First-principles data

SrCaPt<sub>2</sub>Ga<sub>4</sub> (Amm2) / r²SCAN / modulus of rigidity 31.4 GPa / Young's modulus 80.9 GPa / Poisson ratio 0.29 / volumetric mass density 8.06 g/cm3 / B 58.3 GPa / universal anisotropy 1.1
CuNi4O5 (P-1) / harmonic phonons (r2SCAN+U+rVV10, with PBEsol+U's Born charges) / r2SCAN+U frequency of the lowest zone-center optical mode (imaginary reported as negative) 152 cm⁻¹ / highest Γ-point phonon frequency without LO-TO splitting (r2SCAN+U) 538 cm⁻¹ / r2SCAN+U frequency of the lowest cell-doubling zone-boundary phonon (imaginary modes listed as negative) 87 cm⁻¹ / imaginary soft-mode frequency from r2SCAN with a Hubbard U correction (most negative value, 0 if none) 0 cm⁻¹ / maximum phonon frequency (r2SCAN+U) 580 cm⁻¹ / ⟨ω<sub>ph</sub>⟩ (r2SCAN+U) 321 cm⁻¹
SrLa2In3 (P4/mmm) / r²SCAN / bulk modulus B<sub>0</sub> 42 GPa
AgCd<sub>2</sub>AlS<sub>4</sub> (I-42m), point defect Si<sub>Al</sub>, at the allowed chemical potentials that minimize its formation energy / r2SCAN with HSE06 band edges / formation energy in the +1 charge state with the Fermi level at the valence band maximum -1.03 eV / formation energy in the 0 charge state with the Fermi level at the valence band maximum 1.40 eV
Pt<sub>2</sub>TiO<sub>6</sub> (Pbcn) / r2SCAN+U / mean atomic volume 10.6 Å^3/atom
Ba<sub>3</sub>V<sub>2</sub>O<sub>8</sub> (R-3m), point defect N<sub>O</sub>, Wyckoff position 6c at (0, 0, 0.33), growth conditions giving the defect its lowest formation energy / r2SCAN with HSE06 band edges (remark: further charges may be stable) / formation energy in the +3 charge state with the Fermi level at the valence band maximum -3.40 eV / formation energy in the +2 charge state with the Fermi level at the valence band maximum -1.81 eV / formation energy in the +1 charge state with the Fermi level at the valence band maximum -0.02 eV / formation energy in the 0 charge state with the Fermi level at the valence band maximum 2.29 eV / formation energy in the -1 charge state with the Fermi level at the valence band maximum 4.63 eV
La<sub>6</sub>InAgZn<sub>4</sub> (I4/mmm), uniaxial [001] strain of +2.4% / r²SCAN / lowest zone-centre optic mode frequency (negative when imaginary) 27.26 cm⁻¹
YbPu(BO<sub>3</sub>)<sub>2</sub> (R-3) / r²SCAN / magnetization 0.38 T / spin polarization at E<sub>F</sub> 100 %
Ti<sub>2</sub>Fe<sub>3</sub>As<sub>2</sub> (R3m) / HSE06 / calculated bandgap 1.74 eV
C<sub>14</sub>H<sub>20</sub>Br<sub>2</sub>O<sub>2</sub> (P2<sub>1</sub>/c) / r2SCAN+rVV10 / main component V<sub>zz</sub> of the EFG tensor at O 17.2 ×10²¹ V/m² / asymmetry parameter of the electric field gradient at O 0.73 / O quadrupolar coupling constant C<sub>Q</sub> (absolute value) 10.6 MHz / maximum oxygen nuclear quadrupole resonance (NQR) frequency 2.94 MHz / main component V<sub>zz</sub> of the EFG tensor at Br 76.5 ×10²¹ V/m² / asymmetry parameter of the electric field gradient at Br 0.12
Ba<sub>3</sub>Au<sub>3</sub>Zn (Cmcm) / r2SCAN+rVV10 / net magnetic moment μ 0.00 Bohr magnetons per atom
Tl3Zn2VF9 (P-3m1) / r2SCAN+U / electron effective mass 0.49 m0
Ni<sub>3</sub>Sn<sub>4</sub>/Ga<sub>2</sub>AsSb(001) metal-semiconductor junction / r2SCAN with HSE06 band edges (remark: this method failed its lab check) / Φ<sub>Bn</sub> 0.17 eV / Φ<sub>Bp</sub> 0.25 eV
MgP<sub>2</sub> (P4<sub>3</sub>2<sub>1</sub>2), point defect S<sub>P</sub>, 8b (0.02, 0.02, 0.63) / r2SCAN with HSE06 band edges / emission linewidth at 300 K for hole capture by the 0 charge state 0.51 eV
C<sub>14</sub>H<sub>7</sub>NaO<sub>8</sub> (P-1) / r2SCAN+rVV10 / elastic constant C<sub>45</sub> -12.8 GPa / elastic constant C<sub>46</sub> -7.0 GPa / elastic constant C<sub>56</sub> 7.5 GPa
Pd12Cu3Ag (P4/mmm) / r²SCAN / abs. cross section per particle volume (small sphere in water, 400–700 nm) 17 μm²/μm³ / abs. cross section per particle volume (small sphere in water, 700–1350 nm) 3.6 μm²/μm³
Ta<sub>3</sub>IrAl<sub>2</sub>C (Fd-3m) / r²SCAN / 5d-projected local density of states at the Fermi level per eV per tantalum atom 0.46 / 5d-projected local density of states at the Fermi level per eV per iridium atom 0.41 / 3p-projected local density of states at the Fermi level per eV per aluminum atom 0.088 / 2p-projected local density of states at the Fermi level per eV per carbon atom 0.081
CdI2-type VI<sub>2</sub>, uniaxial [1-100] strain of -3% / PBEsol+DMFT / largest long-lived d-shell local moment in the paramagnetic state 3.022 μB / max. d-shell μ<sub>inst</sub> 3.117 μB
NbMnSi (P-62m) / revTPSS / volumetric mass density 7.12 g/cm3 / density of states at the Fermi energy 0.53 per eV per atom
CaTi<sub>2</sub>O<sub>4</sub> (Pmmn) / r2SCAN+U / elastic constant C<sub>44</sub> 44.8 GPa / elastic constant C<sub>55</sub> 97.1 GPa / elastic constant C<sub>66</sub> 35.1 GPa
RbNaS (P4/nmm), at a temperature of 300 K / r2SCAN+rVV10 / 50% thermal conductivity accumulation frequency at 100 nm grain size 47 cm⁻¹ / 90% thermal conductivity accumulation frequency at 100 nm grain size 175 cm⁻¹
ScFeRu<sub>4</sub>Ga<sub>2</sub> (P4/mmm) / r²SCAN / modulus of rigidity 100 GPa / Young's modulus 259 GPa / Poisson ratio 0.29 / volumetric mass density 9.59 g/cm3 / B 208 GPa / universal anisotropy 0.36
BaNb<sub>2</sub>O<sub>6</sub>(001) (C222<sub>1</sub>) covered by RbF(100) (Fm-3m), fit 2 / r2SCAN+rVV10 with HSE06 band edges / valence band discontinuity ΔE<sub>v</sub> (positive if higher in RbF) -1.65 eV / conduction band discontinuity ΔE<sub>c</sub> (positive if higher in RbF) 1.75 eV
TiCrGeC (P6<sub>3</sub>/mmc), random solid solution / r²SCAN / average Ti–C nearest-neighbor distance 2.11 Å / average Cr–C nearest-neighbor distance 2.04 Å
VW<sub>4</sub>Si<sub>10</sub> (I4/mmm) / r²SCAN / plasma energy ħω_p along a 3.0 eV / Drude plasma energy ħω_p in the c direction 2.1 eV
SrVF<sub>5</sub> (C2/c) / r2SCAN+U / mean atomic volume 16.1 Å^3/atom [experimental value: SrVF5 (P21/c): volume = 13.46 Å³/atom (diffraction)]
Mg4W3Mo3O16 (P3m1), temperature: 300, mass of: Mg, mass: 65.4 / Boltzmann equation in PET-MAD, on a structure that the potential relaxed and DFT didn't, with Mg's mass set to 65.4 / orientationally averaged κ<sub>ph</sub> at T = 300 K from the BTE with a machine-learned force field and an artificial mass for one element 12.52 W/m-K / largest eigenvalue of the κ<sub>l</sub> tensor at 300 K (Peierls–Boltzmann equation, machine-learned force field, mass of one species rescaled) 15.50 W/m-K / Boltzmann-transport lattice thermal conductivity κ<sub>l</sub> along the poorest-conducting direction at 300 K from a machine-learned force field after mass substitution on one element 6.57 W/m-K / lattice thermal conductivity anisotropy ratio κ<sub>max</sub>/κ<sub>min</sub> at 300 K (BTE, machine-learned potential, one element's mass changed) 2.36 / isotopically pure κ<sub>lat</sub> at 300 K (orientational average, phonon BTE, machine-learned force field, mass substitution on one element) 12.92 W/m-K / average phonon linewidth-to-frequency ratio at 300 K from the Boltzmann transport equation using a machine-learned potential with the mass of one element altered 0.91 %
ScCu<sub>3</sub>P<sub>2</sub> (P-3m1) / r2SCAN+rVV10+SOC / ΔE<sub>f</sub> -0.58 eV per atom
β-TeO2 (Pbca) / r2SCAN+rVV10 / calculated bandgap 3.05 eV [experimental value: optical gap = 3.7 eV (optical absorption)]
PdNiAgIn<sub>2</sub> (P3m1), 12 GPa / GGA-PBEsol / intrinsic resistivity at 300 K 8.4 micro-ohm cm
ZrCrGe (P-62m) / r²SCAN / bulk modulus B<sub>0</sub> 125 GPa
C<sub>15</sub>H<sub>15</sub>NO<sub>6</sub>S (P-1) / r2SCAN+rVV10 shifted to the HSE06 gap / long-wavelength index of refraction 1.78 / optical dielectric constant 3.17 / index of refraction n for 589 nm light 1.86 / static electronic birefringence 0.492 / birefringence at 589 nm 0.625 / constringence 11